Computed values

Task: estimate the r2SCAN+rVV10 result for tantalum oxide tribromide (C2/m).
Answer: highest phonon frequency 910 cm-1, highest longitudinal phonon frequency at gamma 776 cm-1, mean phonon frequency 187 cm-1, Debye temperature of the mean phonon frequency 359 K, widest phonon gap 112 cm-1 and zero point energy 34.8 meV/atom

Task: estimate the r2SCAN+U result for barium manganese trioxide (P6₃cm).
Answer: highest phonon frequency 684 cm-1, highest longitudinal phonon frequency at gamma 676 cm-1, mean phonon frequency 342 cm-1, Debye temperature of the mean phonon frequency 656 K, widest phonon gap 0 cm-1 and zero point energy 63.6 meV/atom
As measured, BaMnO3 (15R hexagonal perovskite, R-3m) has a Debye temperature of 358 K (ceramic, calorimetric, relaxation calorimetry).

Task: estimate the DFT-r2SCAN result for AlGaN₂ (Pmc2₁).
Answer: highest phonon frequency 848 cm-1, highest longitudinal phonon frequency at gamma 848 cm-1, mean phonon frequency 476 cm-1, Debye temperature of the mean phonon frequency 913 K, widest phonon gap 75 cm-1 and zero point energy 88.5 meV/atom

Q: What does r2SCAN+rVV10 give for Ba3GeS5 (Pnma)?
A: The highest phonon frequency is 446 cm-1, the highest longitudinal phonon frequency at gamma is 446 cm-1, the mean phonon frequency is 169 cm-1, the Debye temperature of the mean phonon frequency is 323 K, the widest phonon gap is 144 cm-1 and the zero point energy is 31.4 meV/atom.